Q: What does DFT (r2SCAN) give for Na₆Si₂O₇ [P2/c]?
A: The lattice parameter a is 8.326 angstrom, the cell parameter along the b axis is 5.230 angstrom, the c is 10.16 angstrom, the mass per unit volume is 2.622 g/cc, the average distance from each atom to its closest neighbor is 1.872 angstrom and the lattice parameter β (conventional cell) is 118.8 degrees.

Task: estimate the DFT (r2SCAN) result for SrMn₃Al₉ [C2/m].
Answer: V_zz at the Sr nucleus 2.97 ×10²¹ V/m², EFG asymmetry (Sr) 0.63, magnitude of C_Q(Sr) 21.9 MHz and position of the highest-frequency peak in the strontium NQR spectrum 3.53 MHz

Q: What does hybrid DFT (HSE06) give for CuPt-ordered InSb₀.₅As₀.₅?
A: The computed band gap including spin-orbit coupling is 0.00 eV.
In the lab, InSb0.5As0.5 (alloy, zinc blende, F-43m) shows a band gap of 0.11 eV (film, 5 K, magneto-infrared transmission).

Task: estimate the DFT (r2SCAN) result for Co₁₆Ru₄₇Cd [Cm].
Answer: incompressibility 281 GPa

Task: estimate the DFT (LDA) result for NaAsS₂ [Cc].
Answer: computed bandgap energy 1.2 eV
In experiments on NaAsS2 (P21/c), the band gap is 2.23 eV.

Task: estimate the DFT (r2SCAN) result for Ta2V3Cr [R-3m].
Answer: DOS(E_F) (with SOC) 0.46 per eV per atom and cohesive energy per atom with spin-orbit coupling (SOC) 5.54 eV per atom

Task: estimate the hybrid DFT (HSE06) result for ZnSn(SO₄)₂ [R3̄].
Answer: computed direct band gap 6.07 eV, computed band gap including spin-orbit coupling 5.51 eV and computed smallest same-k valence-to-conduction gap with SOC 5.98 eV

Q: What does MS-PBEl give for Sr₃Pd₄Sb₄ [Immm]?
A: The density of states within about 0.4 eV of the Fermi energy is 0.456 states/eV per atom.

Q: What does r2SCAN with HSE06 band edges give for Si vacancy in SrMgSi [Pnma] (remark: further charges may be stable)?
A: The zero-phonon energy for hole capture at a centre of charge +1 is 0.19 eV, the Franck-Condon shift d_FC for capture of a hole by a center of charge +1 is 0.15 eV, the mean energy of the phonons coupled to hole capture by a centre of charge +1 is 24 meV, the lower limit of the Huang-Rhys parameter for hole capture at q = +1 is 6.4 and the classical NMP hole-capture barrier (initial charge state +1) is 0.00 eV.

Q: What does DFT (r2SCAN) give for CaPtSi₂ [Cmcm]?
A: The product of resistivity and electron mean free path along the least favourable axis is 30.8 ×10⁻¹⁶ Ω m².

Task: estimate the r2SCAN+rVV10 result for C₁₀H₈CaO₁₁Zn [P2/c].
Answer: occupation n_2p per O atom 4.8 and centroid of the occupied O 2p PDOS (E_VBM = 0) -3.28 eV

Q: What does r2SCAN+U give for FeRuO₄ [P2₁/c]?
A: The CBM effective mass is 1.90 mₑ.

Task: estimate the r2SCAN shifted to the HSE06 gap with spin–orbit coupling result for LiBi(CO3)2 [R-3].
Answer: photon energy hν at the 1 per micron onset of direct absorption 4.43 eV, computed excess of the optical onset over the energy gap 0.09 eV, photon energy hν at the 10 per micron onset of direct absorption 4.43 eV, 589 nm absorption coefficient due to k-conserving transitions 0.00 per μm and limiting efficiency of a 0.5-micrometre-thick solar cell based on the direct absorption spectrum 0.0 %

Q: What does r2SCAN shifted to the HSE06 gap give for ErMoB₄ [Pbam]?
A: The a-axis refractive index at 589 nm is 3.69, the index of refraction for b-polarized light (589 nm) is 3.98 and the n (E ∥ c, λ = 589 nm) is 3.85.

Q: What does BEEF-vdW give for PbZnSeTe [R3m]?
A: The formation enthalpy is -0.4 eV per atom.

Q: What does r2SCAN+rVV10 give for Ni₃Be₂Si (112̄0) [P3̄m1] (treated as non-magnetic)?
A: The work function Φ is 5.2 eV.

Task: estimate the r2SCAN+U result for CaLaMnTiO₆ [Pc].
Answer: ΔE_hull 26 meV atom⁻¹ and mass per unit volume 5.35 g/cc

Q: What does r2SCAN+rVV10 give for NaAsF₄ [P2₁/c]?
A: The V_zz at the Na nucleus is 0.65 ×10²¹ V/m², the EFG asymmetry (Na) is 0.67, the magnitude of C_Q(Na) is 1.63 MHz, the position of the highest-frequency peak in the sodium NQR spectrum is 0.873 MHz, the V_zz at the As nucleus is -22.7 ×10²¹ V/m² and the EFG asymmetry (As) is 0.28.

Task: estimate the DFT (r2SCAN) result for H at an interstitial site next to S on the O site in alpha-quartz SiO₂ [P3₂21].
Answer: metastable donor level (+/0) above E_v 4.82 eV and metastable acceptor level (0/-) above E_v 3.42 eV

Q: What does Boltzmann equation in r2SCAN+U give for double perovskite La₂MgMnO₆ (temperature: 300, grain: 50)?
A: The average frequency-normalised phonon broadening at 300 K from r2SCAN+U Boltzmann transport calculations is 2.33 % and the κ_C/(κ_P + κ_C) at T = 300 K (r2SCAN+U phonon BTE) is 11.80 %.

Task: estimate the r2SCAN+rVV10 result for Pm-3m K3OI(110) on Pm-3m BaSnO3(110).
Answer: interfacial work of separation 0.593 J/m², shortest film–substrate distance 2.62 angstrom and interfacial dipole energy -3.09 eV

Q: What does DFT (r2SCAN) give for Mn₂CrSe₄ [P1̄]?
A: The occupation n_3d per Mn atom is 5.3, the band center ε_3d − E_F of occupied Mn states is -3.33 eV, the occupation n_3d per Cr atom is 4.8, the band center ε_3d − E_F of occupied Cr states is -2.60 eV, the occupation n_4p per Se atom is 4.7 and the band center ε_4p − E_F of occupied Se states is -3.30 eV.

Q: What does DFT (r2SCAN) give for Zn on the As site in Cu₃AsS₄ [P4̄3m] (substituted fraction x = 1/8)?
A: The lattice parameter a is 5.256 angstrom, the mean distance between the dopant and its 4 nearest neighbours is 2.325 angstrom and the ΔV_atom/V_atom is -0.349 %.

Q: What does hybrid DFT (HSE06) give for BaZrGe₂O₇ [C2]?
A: The computed direct band gap is 5.69 eV and the computed band gap including spin-orbit coupling is 5.63 eV.